Calculated properties

Al1 Co6 Ga1 (P4/mmm), 1 + 1 superlattice; DFT (r2SCAN); net magnetization 1.20 Bohr magnetons per atom
B10 Ba2 O17 (P$\bar{1}$); DFT (LDA); atomic volume 10.3 Å3/atom; vs lab value: volume 10.64 Å³/atom (296 K, diffraction)
Cr3 Si4 Y2 (P2$_{1}$/c); DFT (r2SCAN); highest spin moment in any atom-centred sphere 2.93 Bohr magnetons; mean spin splitting ⟨ΔE$_{s}$⟩ of the filled bands (topmost 1 eV) 0.046 eV; average spin splitting within 1 eV above the conduction band minimum 0.045 eV; maximum spin polarisation of the current 20 %; ΔE (lowest non-altermagnetic order minus lowest altermagnetic order) 8.8 meV per magnetic atom
Ca1 N6 Y2 Zr3 (C2/m); hybrid DFT (HSE06); calculated energy gap 0.00 eV
Mn1 Pd7 Te2 (I4/mmm); DFT (r2SCAN); ε″ (interband, 0.5 eV) 49; ε″ (interband, 0.75 eV) 44; ε″ (interband, 1 eV) 41; ε″ (interband, 1.25 eV) 34; ε″ (interband, 1.5 eV) 33; ε″ (interband, 2 eV) 24
Hf1 In1 Te2 (R3m); r2SCAN+rVV10; number of 5s electrons per indium atom in filled states 1.8; occupied In 5s band center relative to the Fermi level -4.35 eV; number of 5p electrons per indium atom in filled states 1.3; number of 5d electrons per hafnium atom in filled states 3.0; number of 5s electrons per tellurium atom in filled states 1.7; occupied Te 5s band center relative to the Fermi level -11.98 eV
Ba3 Si2 Sr1 (Pmc2$_{1}$), at 600 K; DFT (r2SCAN); size of cubic forces relative to harmonic forces in per cent for classical thermal motion 27; Γ$_{4ph}$ as a percentage of Γ$_{total}$ for heat-carrying phonons 16; coherence contribution to lattice thermal conductivity in percent 33
Cu2ZnCl4 (P-42m); AM05 (remark: without LO-TO splitting); top zone-centre optical mode 279 cm^-1
As1 In3 S1 Se2 (Pmn2$_{1}$); r2SCAN+rVV10; centre of gravity of the occupied As 4p states with respect to the top of the valence band -2.86 eV; number of 4p electrons per selenium atom in filled states 4.5; centre of gravity of the occupied Se 4p states with respect to the top of the valence band -2.43 eV; number of 3p electrons per sulfur atom in filled states 4.6; centre of gravity of the occupied S 3p states with respect to the top of the valence band -3.27 eV
Au1 Pt1 Te4 (P$\bar{3}$m1); r2SCAN+rVV10; imaginary part of the interband dielectric function averaged over 800–2500 nm 76.1; mean absorption cross section per unit volume of a small sphere in water at wavelengths from 700 to 1350 nm 2.3 μm² per μm³; mean absorption cross section per unit volume of a small sphere in water at wavelengths from 400 to 700 nm 16.5 μm² per μm³
Mn1 O5 Re1 (P2$_{1}$/c); DFT (r2SCAN); atomic volume 11.0 Å3/atom
YSc3Ag2 (Pmc21); DFT (r2SCAN); unscreened intraband plasma energy 1.66 eV; lowest bare plasma energy over all polarisations 1.41 eV; lowest bulk plasmon energy 12.05 eV; plasmonic quality factor −ε$_{1}$/ε$_{2}$ at 633 nm 0.20; total solar absorptance of an opaque surface 45 %; visible light transmittance of a 10 nm film 33 %
In1 O11 P3 Pb2 (P2$_{1}$/c); r2SCAN shifted to the HSE06 gap + spin-orbit coupling; photon energy at which the direct absorption coefficient reaches 1 μm⁻¹ 5.37 eV; calculated onset energy in excess of the band gap E$_{g}$ 0.01 eV; photon energy at which the direct absorption coefficient reaches 10 μm⁻¹ 5.55 eV; absorption coefficient at 589 nm from direct transitions 0.00 per μm; ideal solar cell efficiency for a 0.5 μm thick absorber with direct absorption only 0.0 %
C2 La1 Ru1 (Cmcm); DFT (r2SCAN); modulus of rigidity (G) 81.1 GPa; Young's modulus E 208 GPa; Poisson ratio (ν) 0.28; ρ 7.64 g/cm³; hydrostatic bulk modulus 155 GPa; elastic anisotropy (universal index) 0.98
Ba1 S3 Sn2 (Pm); r2SCAN+rVV10; E$_{hull}$ 53 meV/atom; atomization energy per atom 4.22 eV/atom; ρ 4.88 g/cm³; ΔE$_{f}$ with SOC -1.145 eV/atom; vs lab value: Ba1 S3 Sn2 (β, orthorhombic): density 4.819 g/cm³ (powder, experimental, below X-ray density)
VP3 (Imm2); DFT (r2SCAN); ε″ (interband, 3 eV) 27; ε″ (interband, 5 eV) 18
Be1 Co1 Np1 P2 (I$\bar{4}$m2); DFT (r2SCAN); reflectance at 450 nm 45 %; reflectance at 550 nm 47 %; reflectance at 633 nm 51 %; reflectance at 650 nm 51 %
CsK3Zn2Sn2 (Pm); DFT (r2SCAN); E$_{hull}$ 13 meV/atom; atomization energy per atom 1.83 eV/atom; ρ 3.40 g/cm³; ΔE$_{f}$ with SOC -0.242 eV/atom
C13H18BrNO (P21); r2SCAN+rVV10; E$_{hull}$ 182 meV/atom; atomization energy per atom 4.58 eV/atom; ρ 1.55 g/cm³
Cu1 Nb2 O1 S5 (P1), +4.5% uniaxial strain along [010]; DFT-PBEsol; lowest ω$_{opt}$(Γ) (< 0 if imaginary) 73.00 cm^-1
In1 O1 Ti3 (Cmcm); r2SCAN+DMFT at 600 K with a fixed double counting; magnetic-ion contribution to the states at the poorer edge of the DMFT gap (0 if there is no gap or a wide band sets it) 0.00 %
RbB3O5 (P212121); DFT (r2SCAN); density-of-states mass of conduction electrons 0.60 m_0; effective density of states in the conduction band at 300 K 1.2e+19 cm^-3; energy separation between the two lowest conduction bands 1.03 eV; hole effective mass m$_{p}$* 11 m_0; hole DOS mass m$_{dh}$ 14 m_0; 300 K effective density of valence-band states N$_{V}$ 1.3e+21 cm^-3
Ga1 Mn2 Sc6 (Immm); r2SCAN + spin-orbit coupling; spin magnetization 0.25 T
Ga3 Mg3 Sn1 (Cmmm); DFT (r2SCAN); avg. Bader vol. (Mg) 7.0 Å^3; avg. Bader vol. (Ga) 28.2 Å^3; avg. Bader vol. (Sn) 37.8 Å^3
Rb$_{2}$LiCmBr$_{6}$ (Fm$\bar{3}$m); r2SCAN+rVV10; nearest-neighbour bond length d(Li–Br) 2.67 Å; shortest Cm–Br bond length 2.82 Å; nearest-neighbour bond length d(Rb–Br) 3.88 Å
Ca1 O2 Sr1 (I4$_{1}$/amd), lanthanum replacing calcium (LaCa); r2SCAN with HSE06 band edges (remark: further charges may be stable); trap level E$_{t}$ − E$_{v}$ (0/+) 5.00 eV; trap depth E$_{c}$ − E$_{t}$ (0/+) 0.02 eV
Cl2 Cu1 F1 Rb1 (I4/mcm); DFT (r2SCAN); calculated smallest direct gap 1.19 eV
Rh5 Sc4 Zr1 (P4/mmm); DFT (r2SCAN); cell length a 3.191 Å; lattice parameter c 16.51 Å; ρ 7.762 g/cm³; average distance from each atom to its closest neighbor 2.786 Å; minimum interatomic distance 2.769 Å
tetragonal strontium titanate (I4/mcm), strontium vacancy neighboring aluminum replacing titanium (VSr–AlTi); hybrid DFT (HSE06) (remark: sensitive to the host's soft mode; the perfect host can distort, which the reference lacks; the host may rearrange around Al_Ti–v_Sr(0)); trap level E$_{t}$ − E$_{v}$ (3−/0) 0.75 eV
ZnIn2SeS3 (P1); r2SCAN and r2SCAN+rVV10; ε$_{s}$ 9.3
As1 In3 S4 Zn1 (P1); DFT (r2SCAN); atomic volume 25.7 Å3/atom
Au1 K1 Mg1 Te2 (Cmme); r2SCAN+rVV10; density-of-states mass of conduction electrons 0.71 m_0; effective density of states in the conduction band at 300 K 1.5e+19 cm^-3; energy separation between the two lowest conduction bands 0.21 eV; hole effective mass m$_{p}$* 1.2 m_0; hole DOS mass m$_{dh}$ 2.1 m_0; 300 K effective density of valence-band states N$_{V}$ 7.5e+19 cm^-3